Simulation summary

Compound, Symmetry, Case, Functional, Remark, Result, experiment
trigonal Bi2Ag5O6, P-31m, -, r²SCAN, -, 11 component of the elastic stiffness tensor in Voigt notation 113 GPa; 12 component of the elastic stiffness tensor in Voigt notation 91.0 GPa; 13 component of the elastic stiffness tensor in Voigt notation 84.8 GPa; 33 component of the elastic stiffness tensor in Voigt notation 180 GPa; 44 component of the elastic stiffness tensor in Voigt notation 8.0 GPa; 15 component of the elastic stiffness tensor in Voigt notation -2.2 GPa, -
Ni3Al, I4/mmm, -, HSE06, -, average volume per atom 11.0 A^3/atom, -
orthorhombic PdY3Si3, Imm2, -, r²SCAN, -, magnetization 0.041 T; spin polarization P at the Fermi energy 7 %, -
monoclinic Ag2Ba4N, P21/m, -, r²SCAN, -, magnetic moment 0.05 Bohr magnetons per atom, -
monoclinic Ti4La3CaO12, Pm, -, r2SCAN+U, -, NN Ti–O separation 1.96 Å; NN Ca–O separation 2.39 Å; NN La–O separation 2.42 Å, -
rhombohedral zinc orthostannate, R-3, -, r²SCAN, -, volumetric mass density 5.75 g/cm3; ΔE vs. competing phases 125 meV atom⁻¹; atomization energy per atom 4.12 eV/atom, "Zn2SnO4 (spinel, Fd-3m): density 6.393 g/cm³ (X-ray density)"
orthorhombic AlZr3C, Cmcm, -, r²SCAN, -, ωp (E ∥ a) 5.3 eV; plasma frequency along the b axis 2.3 eV; c-axis plasma frequency 3.0 eV, -
rhombohedral Cu2Se3, R-3m, lattice parameters set to Cu2Te3 values, r2SCAN+D3(BJ), -, "near-Fermi-level density of states (DOS, window half-width ≈ 0.2 eV) 0.563 states/eV per atom", -
cubic CaO(100)/trigonal CaMg2N2(10-11) junction, -, -, r2SCAN+rVV10 with HSE06 band edges, -, Ev(CaO) - Ev(CaMg2N2) -1.91 eV; Ec(CaO) - Ec(CaMg2N2) 0.0935 eV, -
tetragonal SnCrGeO6, P42nm, -, r2SCAN+U, -, NN Ge–O separation 1.89 Å; NN Cr–O separation 1.91 Å; NN Sn–O separation 2.03 Å, -
monoclinic Ti4CoSe8, C2/m, -, r²SCAN, -, average volume per atom 20.4 A^3/atom, -
monoclinic Sn2Cd2AsP3, C2, "V_P, 4c site (0.25, 0.26, 0.74), most favorable growth conditions for this defect", r2SCAN+rVV10 with HSE06 band edges, further charges may be stable, formation energy with the Fermi level at midgap 1.38 eV, -
hexagonal SnFe3Hf2, P63/mmc, "(10-10) surface, slab thickness = 4.4 Å", MS-B86bl, -, magnetic moment 0.74 Bohr magnetons per atom, -
FeB4, Pnnm, -, r²SCAN, -, bulk modulus B0 283 GPa, "bulk modulus 252 GPa (orthorhombic Pnnm, 300 K, single crystal X-ray diffraction in diamond anvil cell)"
Pd8Cu2Bi, C2/m, -, r²SCAN, -, NN Pd–Cu separation 2.59 Å; NN Pd–Bi separation 2.74 Å, -
rhombohedral LaClBrI, R3m, -, rVV10, without LO-TO splitting, maximum zone-center phonon frequency (no LO-TO splitting) 265 cm^-1, -
tetragonal AgCuZr4, P4/mmm, -, r²SCAN, -, "bulk resistivity × MFP, c direction 30.62 10⁻¹⁶ Ω m²", -
trigonal TiWNbO9, P3m1, -, r²SCAN, doubtful, "near-Fermi-level density of states (DOS, window half-width ≈ 0.4 eV) 0.406 states/eV per atom; max. atomic spin moment ms 0.628 μ_B", -
Hf3GeO8, P-43m, interstitial Hf, DD-RSH-CAM, -, (-2/-3) triple acceptor level above the valence band 6.54 eV; (-2/-3) triple acceptor level below the conduction band 0.66 eV; (-3/-4) transition level above the valence band 6.99 eV; (-3/-4) transition level below the conduction band 0.21 eV, -
orthorhombic CuYO3, Pnma, -, r²SCAN, -, mean force-constant self-term for Y 201 N/m; mean force-constant self-term for Cu 381 N/m; mean force-constant self-term for O 191 N/m, -
monoclinic Sn3TaS8, C2/m, "2D slab, 2-layer", LDA, -, "near-Fermi-level density of states (DOS, window half-width ≈ 0.2 eV) 0.150 states/eV per atom", -
cubic RhZrSb, F-43m, "V_Sb, defect formation energy minimized over growth conditions", r2SCAN with HSE06 band edges, -, charge-state -3 formation energy (EF at the VB maximum) 6.96 eV, -
Na2Ca2IrO6, C2/m, -, r²SCAN, -, TN 35 K; mean-field ordering temperature 52 K; Weiss constant θ -74 K; magnon bandwidth W 11 meV; max. magnon speed 6.5 km/s; magnon velocity (minimum) 2.0 km/s, -
CaPd4ZnSn2, R-3m, -, r²SCAN, -, reflectivity at 450 nm 39 %; reflectivity at 550 nm 47 %; reflectivity at 633 nm 65 %; reflectivity at 650 nm 67 %, -
hexagonal NiErP, P63/mmc, -, r²SCAN, -, "plasma frequency 3.71 eV; rms electron group velocity at EF 4.46 ×10⁵ m/s; resistivity–mean free path product (ρλ) 17.0 ×10⁻¹⁶ Ω m²; ħω_p,min 3.37 eV; maximum Drude plasma frequency 3.86 eV; best-axis ρλ 16.7 ×10⁻¹⁶ Ω m²", -
orthorhombic NpAc2O6, Pnnm, -, r²SCAN, -, E_form -3.46 eV/atom, -
trigonal Pu2SrCs3Br9, P-3m1, -, r2SCAN+U, -, main component Vzz of the EFG tensor at Sr -0.24 ×10²¹ V/m²; asymmetry parameter of the electric field gradient at Sr 0.00; modulus of the strontium nuclear quadrupole coupling e²Qq/h 1.76 MHz; highest zero-field quadrupole resonance frequency of the Sr nuclei 0.293 MHz, -
monoclinic Al4Fe2Zn3O12, C2/m, -, r2SCAN+U, -, 11 component of the elastic stiffness tensor in Voigt notation 367 GPa; 12 component of the elastic stiffness tensor in Voigt notation 100 GPa; 13 component of the elastic stiffness tensor in Voigt notation 137 GPa; 22 component of the elastic stiffness tensor in Voigt notation 346 GPa; 23 component of the elastic stiffness tensor in Voigt notation 144 GPa; 33 component of the elastic stiffness tensor in Voigt notation 334 GPa, -
rhombohedral ZnCu3S8, R-3, -, r²SCAN, -, E_form -0.26 eV/atom, -
rhombohedral chromium(III) sulfide, R-3m, -, r2SCAN+rVV10, -, conduction-band effective mass 3.60 m_e, -
orthorhombic NiPt2Ti3Si3, Imm2, -, vdW-DF-cx, -, calculated band gap Eg 0.86 eV, -
monoclinic KBrCl6, C2/m, -, optB86b-vdW, -, calculated band gap Eg 1.96 eV, -